Simulation summary

Task: estimate the r2SCAN result for barium pernitride (BaN2) [I4/mmm].
Answer: average volume per atom 18.7 Å³ per atom
Measurements on BaN2 (C2/c) find a volume of 18.39 Å³/atom (295 K, diffraction).

Task: estimate the r2SCAN result for Sm4O4Se3 [Amm2].
Answer: stiffness coefficient c11 181 GPa, stiffness coefficient c12 51.7 GPa, stiffness coefficient c13 50.4 GPa, stiffness coefficient c22 195 GPa, stiffness coefficient c23 62.7 GPa and stiffness coefficient c33 137 GPa

Q: What does r2SCAN give for YPt2CuGa [I-4m2]?
A: The shortest Pt–Cu distance is 2.57 angstrom, the shortest Pt–Ga distance is 2.57 angstrom and the shortest Y–Pt distance is 3.00 angstrom.

Task: estimate the r2SCAN result for a (100)-oriented surface of LaPd6Bi [P4/mmm] (terminated by LaPd2Bi over 4 Pd and, on the other side, terminated by 4 Pd over LaPd2Bi).
Answer: avg. surface energy γ_s 1.20 J/m2 and tensile surface stress averaged over both faces and all in-plane directions 1.7 N/m

Q: What does r2SCAN+D4 give for sulfur (S) [R-3]?
A: The ρ_calc is 2.26 g/cm3 and the energy above the convex hull of competing phases is 44 meV per atom.
In experiments on S (R-3), the density is 2.14 g/cm³ (epsilon rhombohedral (S6 rings)).

Task: estimate the SevenNet-0 (machine-learned potential) result for CuSiAsS [R3m].
Answer: frequency of the lowest Γ-point optical mode (negative values denote imaginary frequencies) 74.14 cm-1

Q: What does r2SCAN give for Pb4GaVO8 [Cmmm] (at 2 GPa)?
A: The hole effective mass (harmonic mean over directions) is 0.447 m_e.

Q: What does r2SCAN+rVV10 with HSE06 band edges give for Te on Se's site in Mg2TeSe [Cm] (site 2a at 0.93 0 0.29)?
A: The (+/0) thermodynamic transition level above the valence band edge is 0.01 eV and the (+/0) thermodynamic transition level below the conduction band edge is 3.00 eV.